1. C14 HoMg2: DFT-r2SCAN elastic shear modulus 26.2 GPa, Young's modulus E 66.1 GPa, Poisson ratio 0.26, crystal density 4.63 g/cc, bulk modulus of elasticity 45.7 GPa, universal anisotropy factor A_U 0.13
2. P63/m Nb3S4(10-10) on I4/mmm OsAl2(001): r2SCAN+rVV10 with HSE06 band edges (remark: this method failed a lab check: a barrier's change between two metals on one substrate) Schottky barrier to the conduction band 0.385 eV, Schottky barrier to the valence band 0.650 eV
3. orthorhombic LaRhSn2 (Cmcm), (001) facet, outermost layer half a layer of LaSn2, subsurface Sn: DFT-r2SCAN γ_surf 1.23 J/m2
4. Cs2NpPuSe4 (P2/m): DFT-HSE06 calculated band gap E_g 1.48 eV
5. film of MoSe2(0001) [P6_3/mmc] on Ba5Ta4O15(0001) [P-3m1]: r2SCAN+rVV10 work of separation per unit area 0.383 J/m2, minimum distance across the interface d_min 3.46 Å, interfacial dipole energy 0.407 eV
6. tetragonal LaNaOS (P4/nmm): DFT-PBEsol compression modulus 63 GPa
7. monoclinic AgGaTeSe (Cc), (110) facet, outermost layer Te, subsurface Ga, from the bulk band edges: DFT-HSE06 surface ionization energy 5.61 eV
8. hexagonal K3Nb3O6(BO3)2 (P-62m): DFT-r2SCAN formation energy from the elements -2.75 eV atom⁻¹
9. film of Mg(0001) [P6_3/mmc] on Pd4S(100) [P-42_1c]: r2SCAN+rVV10 work of separation per unit area 3.32 J/m2, minimum distance across the interface d_min 2.49 Å, junction contact potential -0.997 eV
10. Ba2TiS4 (Pnma): r2SCAN+rVV10 d_NN(Ti–S) 2.22 Å, d_NN(Ba–S) 3.15 Å
11. rhombohedral La6TcO12 (R-3): DFT-r2SCAN N_v at 300 K 2.6e+20 per cm³, splitting between the top valence band and the next same-spin band 1.24 eV, energy distance to the opposite-spin VBM 1.32 eV
12. orthorhombic BaAl2Se4 (Cccm), (011) facet, outermost layer 2 Se, subsurface BaAl2, from the bulk band edges: DFT-HSE06 surface electron affinity (EA) 2.66 eV
13. Mg2HfZr3N6 (C2/m): DFT-r2SCAN calculated band gap with SOC 0.00 eV
14. In3GaN3Sb (Pm): DFT-PBEsol (remark: without LO-TO splitting) maximum zone-center phonon frequency (no LO-TO splitting) 634 cm^-1
15. tetragonal Fe3Ni (P4/mmm): vdW-DF-cx mean atomic volume 11.2 Å³/atom
16. trigonal RbMnAsCl6 (P312): r2SCAN + SOC MAE density 0.0045 MJ/m³, MCA energy 0.0074 meV per magnetic atom
17. tetragonal LiAlS2 (P-4m2): DFT (LDA) mean atomic volume 18.9 Å³/atom
18. Ni2Ge (P63/mmc): DFT-r2SCAN mean density of states in a window of roughly ±0.4 eV centred on E_F 0.549 states/eV per atom
19. monoclinic Ge(SO3)2 (P2_1/c), copper interstitial defect: DFT-HSE06 (+2/+1) double donor level above the valence band 1.17 eV, (+2/+1) double donor level below the conduction band 3.90 eV, (+1/-1) transition level above the valence band 4.06 eV, (+1/-1) transition level below the conduction band 1.01 eV
20. cubic Li3AlN2 (Ia-3), iron-for-lithium substitution: r2SCAN with HSE06 band edges ZPL position for electron capture by a center of charge +2 2.70 eV, Franck–Condon shift for electron capture at charge +2 0.77 eV, mean phonon energy ħω for electron capture at q = +2 75 meV, lower bound on the Huang–Rhys factor S for electron capture in charge state +2 10.3, classical NMP barrier (e⁻ capture, initial charge state +2) 1.20 eV, emission peak energy for radiative electron capture in charge state +2 1.92 eV
21. Tl2InVBr6 (P-1): DFT-HSE06 calculated band gap E_g 1.51 eV
22. BaF2(111) [Fm-3m]/SnTe(111) [Fm-3m]: r2SCAN+rVV10 with HSE06 band edges valence-band offset (BaF2 minus SnTe) -5.25 eV, conduction-band offset (BaF2 minus SnTe) 3.33 eV
23. monoclinic MnIBr4 (C2/c): DFT-HSE06 calculated band gap in one spin channel 2.26 eV
24. orthorhombic HgZn2S3 (Cmc2_1), (010) facet, 10.2 Å thick film: DFT-HSE06 mean nearest-neighbour (NN) spacing 2.335 Å, distance between the top and bottom atomic planes of the slab 8.292 Å, closest atom–atom distance 2.225 Å
25. orthorhombic TiCrAs2 (Pmma): DFT-r2SCAN mean atomic volume 17.4 Å³/atom
26. triclinic Pb2HgCrO6 (P-1): r2SCAN+rVV10 vibrational Helmholtz free energy at 50 K 57 meV atom⁻¹, vibrational Helmholtz free energy at 100 K 52 meV atom⁻¹, vibrational Helmholtz free energy at 200 K 34 meV atom⁻¹, vibrational Helmholtz free energy at 298 K 8 meV atom⁻¹, vibrational Helmholtz free energy at 600 K -110 meV atom⁻¹, vibrational Helmholtz free energy at 1000 K -323 meV atom⁻¹
27. tetragonal Cu2MgGeTe4 (I-42m): r2SCAN+rVV10 bulk-to-shear modulus ratio 2.46, longitudinal sound velocity 3.86 km/s, S-wave velocity V_S 1.98 km/s, Debye velocity 2.22 km/s, Θ_D 218 K, minimum phonon thermal conductivity 0.47 W/m-K
28. K2Tl3Cl5 (C2/m): r2SCAN+rVV10 average Bader volume per K atom 21.7 Å^3, average Bader volume per Tl atom 32.0 Å^3, average Bader volume per Cl atom 33.9 Å^3
29. cubic Rb2NaAlH6 (Fm-3m), neutral sodium monovacancy, 40-site supercell, all Δμ = 0 relative to the elemental phases: r2SCAN+D3(BJ) formation energy E_f 3.01 eV
30. orthorhombic C2HgN2O2 (Cmce), external pressure of 4.5 GPa: GLLB-SC calculated band gap E_g 5.82 eV [experimental value: C2HgN2O2 (Cmce) at ambient pressure: optical gap 4.4 eV (optical measurement)]
31. monoclinic C6H19N4O7P (P2_1): r2SCAN+rVV10 splitting of the top two valence bands 0.00 eV
32. monoclinic In(SeO3)F (P2_1/m): r2SCAN shifted to the HSE06 gap photon energy at which the direct absorption coefficient reaches 1 μm⁻¹ 5.26 eV, calculated blueshift of the absorption onset from the bandgap 0.80 eV, photon energy at which the direct absorption coefficient reaches 10 μm⁻¹ 5.77 eV, linear absorption coefficient (direct transitions, 589 nm) 0.00 per μm, ideal solar cell efficiency η (thickness L = 0.5 μm, direct absorption) 0.0 %